{"compound": "SrP", "space_group": "No. 189", "method": "r²SCAN+rVV10", "volume [Å³ per atom]": 28.1, "expt.": "volume 28.14 Å³/atom (diffraction)"}
{"compound": "Rb2AgAuTe2", "space_group": "No. 187", "method": "PET-MAD-S 1.6+D3(BJ) (machine-learned potential)", "volume [Å³ per atom]": 33.0}